At the HSE06 level, tetragonal Cu2GdNaF8 in I422, tetragonal shows a κ-weighted median phonon MFP (HSE06, BTE, 300 K) of 11.3 nm and a fraction of the scattering of heat-carrying phonons arising from four-phonon (4ph) processes in an HSE06 Boltzmann transport calculation at 300 K of 19.8 %.
At the revTPSS level, MgIr2 in P63/mmc shows a V/N of 16.0 Å³/atom. When MgIr2 (P63/mmc) is measured, the volume is 16.17 Å³/atom (diffraction).
According to r²SCAN+rVV10, orthorhombic OsBr2F2 in Cmmm, orthorhombic has a principal EFG component Vzz at the Br site of -37.3 ×10²¹ V/m², an asymmetry parameter of the electric field gradient at Br of 0.48, an absolute value of eQV_zz/h at the bromine nucleus of 279 MHz, a Br NQR frequency ν_NQR (highest line) of 144 MHz, a principal EFG component Vzz at the F site of 11.9 ×10²¹ V/m² and an asymmetry parameter of the electric field gradient at F of 0.04.
At the r2SCAN level, Pd8Ge in I4/mmm shows a density of states at the Fermi energy of 1.16 per eV per atom.
According to r²SCAN+rVV10 shifted to the HSE06 gap, monoclinic BeAgCl3 in P21/c, monoclinic has a refractive index at 6° from [001] at a wavelength of 589 nm of 1.79, a nb(589 nm) of 1.80 and a n (λ = 589 nm, E nearly ⊥ bc) of 1.82.
At the r2SCAN level, Zr5Co4Ru in P4/mmm shows a color coordinate L* of 74, a CIELAB a* of 0.00, a b* (CIELAB color) of -3 and a CIELAB chroma of 3.
At the r2SCAN level, orthorhombic Zn5La in Cmmm, orthorhombic shows a reflectance at 450 nm of 67 %, a reflectance at 550 nm of 71 %, a reflectance at 633 nm of 72 % and a reflectance at 650 nm of 72 %.
According to r²SCAN+rVV10, tetragonal Y2BiO2(001) on rhombohedral MgB9N(0001) has a minimum atom–atom distance between film and substrate of 2.64 angstrom and an interface dipole of -0.18 eV.
At the r2SCAN level, orthorhombic ordered VW0.75Mo0.25 in Pmmm, orthorhombic shows a bulk modulus B0 of 253 GPa.
According to r²SCAN+D3(BJ), C12H12O4 in C2/m (at 4.5 GPa) has a calculated energy gap of 4.48 eV.
At the r2SCAN level, hexagonal Pt3Rh3Mo2 in P-6m2, hexagonal shows a Mo 4d partial density of states at the Fermi level per eV per Mo atom of 1.46, a Rh 4d partial density of states at the Fermi level per eV per Rh atom of 1.25 and a Pt 5d partial density of states at the Fermi level per eV per Pt atom of 0.68.
According to r2SCAN, monoclinic Al2Au8Cr in C2/m, monoclinic has an enthalpy of formation of -0.19 eV per atom.
At the r2SCAN level, monoclinic Bi3O14P3 in C2, monoclinic shows a me*[001] of 34 m_0.
According to HSE12, cubic Sc3LaS4 in Pm-3m, cubic (+0.75% (001) biaxial strain) has a density of states within about 0.2 eV of the Fermi energy of 0.441 states/eV per atom, an E(ε) − E(0) of 1.803 meV per atom and a mean in-plane stress σ∥ (positive = tensile) of 1.881 GPa.
According to r²SCAN with spin–orbit coupling, orthorhombic Rh2SrB2 in Fddd, orthorhombic (remark: The undoped crystal's own electrons and holes change the coefficient by 10 μV/K or more up to 10²¹ per cm³ at 300 K, up to 10²¹ at 600 K and up to 10²¹ at 900 K, and the second set's often at heavier doping and lower temperature too. Those values hang on the overlap, and on giving electrons and holes the same relaxation time. r2SCAN can close a real gap. HSE06 gives these bands no gap) has a Seebeck coefficient S of the undoped material at 300 K of 13 uV/K, a Seebeck coefficient S of the undoped material at 600 K of 21 uV/K and a Seebeck coefficient S of the undoped material at 900 K of 21 uV/K.
At the RPA@r²SCAN level, trigonal InCo2PdSb in P3m1, trigonal (remark: doubtful: it includes the strain energy of another functional's geometry) shows an enthalpy of formation of -0.06 eV per atom.
At the r²SCAN+rVV10 with HSE06 band edges level, rhombohedral WBi6O12 in R-3, rhombohedral shows a p-type doping limit above the VBM of 0.84 eV and an EC − EF at the n-type dopability limit of 1.10 eV.
According to r2SCAN, tetragonal Nb5Se4 in I4/m, tetragonal has a V/N of 18.9 Å³/atom.
According to r2SCAN, GaAs has a vibrational free energy at 50 K of 33 meV per atom, a vibrational free energy at 100 K of 30 meV per atom, a vibrational free energy at 200 K of 12 meV per atom, a vibrational free energy at 298 K of -17 meV per atom, a vibrational free energy at 600 K of -146 meV per atom and a vibrational free energy at 1000 K of -378 meV per atom.
According to r2SCAN, La5RhZn4 in P4/mmm has a crystal density of 6.84 g cm⁻³.
According to r2SCAN, a Sn_Ga-Ca_Ga pair in GaN has an E_bind for Ca_Ga^{0} + Sn_Ga^{+} -> (Ca_Ga-Sn_Ga)^{+} (positive means attraction) of 0.18 eV and an E_bind for Ca_Ga^{-} + Sn_Ga^{+} -> (Ca_Ga-Sn_Ga)^{0} (positive means attraction) of 0.43 eV.
At the HSE06 level, orthorhombic Al5N3PAs in Imm2, orthorhombic (-0.5% (010) biaxial strain) shows a calculated direct gap Eg,dir of 0.950 eV.
According to r²SCAN+rVV10 with HSE06 band edges, the point defect K_Ba in orthorhombic BaB2Se4 in Cccm, orthorhombic (at the chemical potential limit most favorable to the defect) (remark: further charges may be stable) has a defect formation energy at the valence band maximum (q = 0) of 0.93 eV and a defect formation energy at the valence band maximum (q = -1) of 1.20 eV.
According to r²SCAN+D3(BJ)-ATM, the (10-10) surface plane of hexagonal GaScMg in P-62m, hexagonal (thickness t = 12.0 Å) has a surface energy σ of 1.63 J/m^2.
At the r2SCAN level, orthorhombic AcB3O6 in Ibam, orthorhombic shows a me*[001] of 0.57 m_0, an electron effective mass along the a axis of 0.58 m_0 and an electron effective mass along [010] of 0.59 m_0.
According to HSE06, tetragonal WCs2NIBr4 in I4mm, tetragonal has a calculated direct band gap of 1.61 eV, a calculated band gap with SOC of 1.29 eV, a crystal density of 4.31 g cm⁻³ and a formation energy ΔEcp relative to the most competing phases of 94 meV per atom.
According to r²SCAN+rVV10, the (010) surface plane of orthorhombic AgLaSrTe3 in Cmcm, orthorhombic (Sr termination above 2 Te) has a Sr surface-atom displacement along the outward normal, referenced to the slab center of -0.75 angstrom.
At the r2SCAN level, orthorhombic SnTiCuS4 in Imma, orthorhombic shows a crystal density of 4.35 g cm⁻³.
At the HSE06 level, RbLuMnTe3 in Cmcm shows a calculated energy gap of 2.22 eV.
At the r²SCAN with spin–orbit coupling level, monoclinic SnSe5 in C2/m, monoclinic (remark: The undoped crystal's own electrons and holes change the coefficient by 10 μV/K or more up to 10¹⁸ per cm³ at 600 K and up to 10¹⁹ at 900 K, and the second set's often at heavier doping and lower temperature too. Those values, of which some even have their sign reversed, hang on the gap, and on giving electrons and holes the same relaxation time. r2SCAN usually makes a gap too narrow. HSE06 gives these bands a gap of 0.76 eV) shows an undoped thermopower at 300 K with ∇T along the direction of best electrical conduction of -579 uV/K, an undoped thermopower at 600 K with ∇T along the direction of best electrical conduction of -382 uV/K, an undoped thermopower at 900 K with ∇T along the direction of best electrical conduction of -303 uV/K, a Seebeck coefficient α without doping (second most conductive axis, T = 300 K) of 115 uV/K, a Seebeck coefficient α without doping (second most conductive axis, T = 600 K) of 20 uV/K and a Seebeck coefficient α without doping (second most conductive axis, T = 900 K) of -62 uV/K.
At the Boltzmann equation in r²SCAN level, AlCrP2O2N4 in P21/m (temperature: 300, grain: 20) shows an average relative linewidth ⟨Γ/ω⟩ at 300 K from the r2SCAN phonon Boltzmann equation of 0.45 % and a wave-like tunneling fraction of the lattice thermal conductivity at 300 K from the Boltzmann transport equation with r2SCAN of 0.54 %.
According to r2SCAN, the (001) surface plane of monoclinic Sn2AuLa2 in C2/m, monoclinic (La termination above Sn) has a La surface-atom displacement along the outward normal, referenced to the slab center of -0.06 angstrom.